| crystal | symmetry | system | theory | remark | result | experimental value |
|---|---|---|---|---|---|---|
| SrZnCr(PO4)2 | P-1 | - | r2SCAN+U | - | valence-band separation Ev1 − Ev2 within the VBM spin channel 0.91 eV | - |
| Nb4O5 | #137 | - | r2SCAN and PBEsol+U | - | frequency of the strongest IR mode 575 cm^-1; IR intensity of the most intense mode 5516 km/mol; combined IR intensity of all vibrational modes 11014 km/mol; ωLO,max 697 cm^-1 | - |
| PdP2O6 | #53 | at 600 K | r2SCAN | - | phonon frequency below which 50% of the heat is carried for a grain size of 100 nm 90 cm^-1; phonon frequency below which 90% of the heat is carried for a grain size of 100 nm 321 cm^-1 | - |
| Pt2Cu3Zn8 | C2/m | - | r2SCAN | - | formation energy -0.2 eV atom⁻¹ | - |
| In2GaAsBi2 | Cm | - | PET-OMat-S (machine-learned potential) | - | average volume per atom 27 Å^3/atom | - |
| Na3LiNp2O6 | #2 | - | r2SCAN | - | formation energy -2.7 eV atom⁻¹ | - |
| ZrTi2Ni3PdAs4 | #6 | - | r2SCAN | - | density of states at the Fermi level 0.16 per eV per atom | - |
| SiCl3 | #12 | - | r2SCAN+rVV10 | - | dNN(Si–Cl) 2.03 Å | - |
| PBr7 (phosphorus heptabromide) | #62 | - | r2SCAN+rVV10 | - | electron effective mass mn* (density of states) 1.5 mₑ; effective density of states in the conduction band at 300 K 4.8e+19 cm⁻³; gap to the next-higher conduction band 0.08 eV; effective mass of a hole (m*h) 7.5 mₑ; mdh* 8.3 mₑ; Nv at 300 K 6e+20 cm⁻³ | - |
| alpha-PbO2-type germanium dioxide | - | - | DD-r2SCANH with spin-orbit coupling | - | calculated bandgap 5.2 eV | GeO2 (rutile, P42/mnm): band gap 4.68 eV (10 K, optical absorption) |
| GaAl2N3 | Cc | Al on Ga's site, in the growth that favours it most | r2SCAN with HSE06 band edges | - | defect formation energy with EF halfway between the VBM and CBM -0.01 eV | - |
| BaSr2Fe2SnO9 | #164 | - | HSE06 | - | magnetic moment 0.5 μ_B/atom | - |
| Al0.5Ga0.5As0.3125P0.6875/GaAs0.75P0.25 on GaAs(001) | - | - | HSE06 with spin–orbit coupling | - | conduction band offset ΔEc (positive if lower in Al0.5Ga0.5As0.3125P0.6875) 0.099 eV; valence band offset ΔEv (positive if lower in GaAs0.75P0.25) -0.418 eV; calculated band gap Eg of Al0.5Ga0.5As0.3125P0.6875 1.825 eV; calculated band gap Eg of GaAs0.75P0.25 1.506 eV | - |
| EuSc2Se4 | #62 | - | r2SCAN | - | europium electric field gradient (Vzz) 1.08 ×10²¹ V/m²; EFG asymmetry (Eu) 0.54; absolute value of eQV_zz/h at the europium nucleus 23.7 MHz; highest-frequency Eu NQR line 6.75 MHz | - |
| LaRhGe | #109 | - | r2SCAN | - | average volume per atom 23 Å^3/atom | - |
| Cs2SrCu2H6 | #166 | - | HSE06 | - | calculated direct band gap 2.98 eV; calculated E_gap with SO coupling 2.93 eV | - |
| KYGe2Cl8 | #2 | - | r2SCAN with spin–orbit coupling | - | spin-orbit-induced spin splitting in the valence band 0.00 meV; spin-splitting parameter α of the valence band 0.00 eV Å; spin-orbit-induced spin splitting in the conduction band 0.00 meV; linear spin-splitting coefficient of the conduction band 0.00 eV Å | - |
| Zr2MnIr | #123 | - | r2SCAN | - | mass density 9.83 g cm⁻³ | - |
| NaBiS2 (sodium bismuth sulfide) | #166 | - | r2SCAN+rVV10 | - | formation energy -0.9 eV atom⁻¹ | - |
| monoclinic indium germanate | - | neutral In vacancy, In-rich | r2SCAN | - | defect formation energy without geometry optimisation 11.42 eV; change in total magnetic moment 1 μB | - |
| Sn2TeSe3 | #6 | - | r2SCAN+rVV10 | - | average phonon frequency 125 cm^-1; Debye temperature from the mean phonon frequency 240 K; max. phononic bandgap width 0 cm^-1; energy of zero-point lattice vibrations 23.3 meV/atom; specific heat cv at 298 K 0.240 J g⁻¹ K⁻¹ | - |
| hexagonal dysprosium oxide | - | - | r2SCAN | - | one-dimensional rms displacement of Dy atoms at 0 K 0.030 Å; one-dimensional rms displacement of O atoms at 0 K 0.056 Å | - |
| Y2Cr2C3 | #12 | neutral C vacancy, site 2a at 0 0 0, C-rich | r2SCAN | - | energy of formation 1.7 eV | - |
| Ru2VO5 | #2 | - | r2SCAN+U | the magnetic order is undecided | magnetic moment 0.1 μ_B/atom | - |